Calculated properties

Cu2SiTe4 (space group I-42m)
functional: r2SCAN+rVV10
ħω_p (intraband, unscreened): 3.32 eV
minimum unscreened ħω_p over polarizations: 3.07 eV
energy of the lowest plasmon mode: 16.13 eV
solar absorptance αs (opaque): 56 %
fraction of daylight transmitted by a 10-nm-thick film: 72 %
width of the energy range where the principal components of Re ε differ in sign: 0.00 eV

Ta4Co5As5 (space group I-4), interstitial H, in the growth that favours it most
functional: r2SCAN with HSE06 band edges
formation energy in the +1 charge state with the Fermi level at the valence band maximum: 0.10 eV
formation energy in the -1 charge state with the Fermi level at the valence band maximum: 3.35 eV

In₇Pt₃ (space group Im3̄m, #229)
functional: r2SCAN + spin-orbit coupling
remark: The undoped crystal's own electrons and holes change the coefficient by 10 μV/K or more up to 10²¹ per cm³ at 300 K, up to 10²¹ at 600 K and up to 10²¹ at 900 K, and the second set's often at heavier doping and lower temperature too. Those values, of which some even have their sign reversed, hang on the overlap, and on giving electrons and holes the same relaxation time. HSE06 gives these bands no gap
Seebeck coefficient α at 300 K without doping: 0 μV K⁻¹
Seebeck coefficient α at 600 K without doping: -2 μV K⁻¹
Seebeck coefficient α at 900 K without doping: -2 μV K⁻¹

C₈H₆N₂O₃S (space group P2₁2₁2₁, #19)
functional: r2SCAN+rVV10
mean Bader atomic volume of carbon: 10.2 Å3
mean Bader atomic volume of hydrogen: 5.5 Å3
mean Bader atomic volume of oxygen: 16.2 Å3
mean Bader atomic volume of nitrogen: 13.9 Å3
mean Bader atomic volume of sulfur: 14.2 Å3

B2 GaCo (space group Pm3̄m, #221), +2.25% shear, axes [001] and [110]
functional: PBEsol
remark: without LO-TO splitting
maximum zone-center phonon frequency (no LO-TO splitting): 259 cm-1

BiCoMgLa₂ (space group P4/mmm, #123)
functional: r2SCAN+rVV10
elastic stiffness C11: 99.6 GPa
elastic stiffness C12: 38.9 GPa
elastic stiffness C13: 28.9 GPa
elastic stiffness C33: 124 GPa
elastic stiffness C44: 36.5 GPa
elastic stiffness C66: 30.3 GPa

MgRh6As4 (space group P-6m2)
functional: r²SCAN
NN Rh–As separation: 2.40 angstrom
NN Mg–As separation: 2.97 angstrom

TbPbKCl₆ (space group P3̄1c, #163)
functional: r2SCAN+rVV10
ΔE(VB1–VB2): 0.00 eV

Hf₄BCS₂ (space group P2/m, #10)
functional: r²SCAN
lightness (L*): 64
color coordinate a*: 4
CIELAB yellow-blue coordinate b*: -4
chroma in the CIE L*a*b* colour space: 6

ThBaCs₂S₄ (space group P2/m, #10)
functional: r2SCAN+rVV10
rms vibrational amplitude of cesium along a single axis at T = 298 K: 0.151 angstrom
rms vibrational amplitude of barium along a single axis at T = 298 K: 0.105 angstrom
rms vibrational amplitude of thorium along a single axis at T = 298 K: 0.087 angstrom
rms vibrational amplitude of sulfur along a single axis at T = 298 K: 0.106 angstrom

Rh₃NiGe₄ (space group Pm, #6)
functional: r²SCAN
remark: metallic, and in good metals electrons carry most of the heat
bulk-to-shear modulus ratio: 2.19
longitudinal speed of sound: 5.41 km s⁻¹
sound velocity vT (shear mode): 2.88 km s⁻¹
average acoustic velocity: 3.22 km s⁻¹
Debye temperature θD: 391 K
glass limit of κ_lat: 1.0 W m⁻¹ K⁻¹

CsICl₆ (space group R3̄, #148)
functional: HSE06+BSE
Eb (lowest direct exciton): 1.577 eV
photon energy of the first optically allowed exciton resonance: 2.250 eV
onset of the high-absorption region (α ≥ 10/μm): 2.160 eV

AlGaCu₂Se₄ (space group I4̄2m, #121), N on the Se site (N_{Se})
functional: r2SCAN with HSE06 band edges
remark: further charges may be stable
(0/-1) acceptor level above the valence band: 0.38 eV
(0/-1) acceptor level below the conduction band: 0.98 eV

InNbWN4 (space group Imm2)
functional: r²SCAN
density ρ: 8.53 g/cc
E_hull (compound itself excluded from the hull): 102 meV atom⁻¹
atomisation energy per atom: 5.67 eV per atom
DOS at EF: 0.20 per eV per atom

USb2 (space group P4/nmm)
functional: HSEsol
atomic volume: 26.8 A^3/atom
experiment: volume = 26.59 Å³/atom (diffraction)

Mo₃TaB₂C₂ (space group Amm2, #38)
functional: r²SCAN
elastic stiffness C11: 613 GPa
elastic stiffness C12: 217 GPa
elastic stiffness C13: 173 GPa
elastic stiffness C22: 599 GPa
elastic stiffness C23: 179 GPa
elastic stiffness C33: 631 GPa

P-3m1 La2O3(0001) on P4/nmm ThOSe(001)
functional: r2SCAN+rVV10
work of separation per unit area: 0.360 J m-2
shortest film–substrate distance: 3.13 angstrom
interface dipole (ID): -0.147 eV

C₁₀H₇N₃ (space group P1̄, #2)
functional: r2SCAN+rVV10
electron effective mass: 7.30 m₀

Nb(110) on LaAlO3(10−14) (rhombohedral perovskite structure)
functional: r2SCAN+rVV10
interfacial spacing d: 1.50 angstrom

InCr₃ (space group Pm3̄n, #223)
functional: r²SCAN
remark: doubtful: the cell is unstable against strain in DFT
elastic constant C11: -128.9 GPa
elastic constant C12: 376.0 GPa
elastic constant C44: 54.37 GPa

TiNp₂Li₃S₆ (space group C2/m, #12)
functional: r²SCAN
Np 6d orbital occupancy per atom: 2.0
Np 5f orbital occupancy per atom: 4.2
normalized first moment of the occupied Np 5f projected density of states about the VBM: -0.68 eV
Ti 3d orbital occupancy per atom: 2.6
normalized first moment of the occupied Ti 3d projected density of states about the VBM: -2.40 eV
S 3p orbital occupancy per atom: 4.8

Sn₂PdNiHf₂ (space group Pm, #6)
functional: r²SCAN
DOS effective mass md* of the conduction band: 0.61 m₀
effective density of states at the conduction band edge at 300 K: 1.2e+19 per cm³
energy offset of the second conduction band from the first: 0.17 eV
hole effective mass mp*: 0.90 m₀
hole density-of-states effective mass: 1.7 m₀
300 K effective density of valence-band states NV: 5.6e+19 per cm³

Ir₂ZnS₄ (space group Fd3̄m, #227)
functional: r²SCAN
mean on-site interatomic force constant (IFC) for Zn: 86 N/m
mean on-site interatomic force constant (IFC) for Ir: 349 N/m
mean on-site interatomic force constant (IFC) for S: 209 N/m

FeMn₄O₈ (space group C2/m, #12)
functional: r²SCAN
average spin moment ms per Fe site including the moments it induces: 4.82 μ_B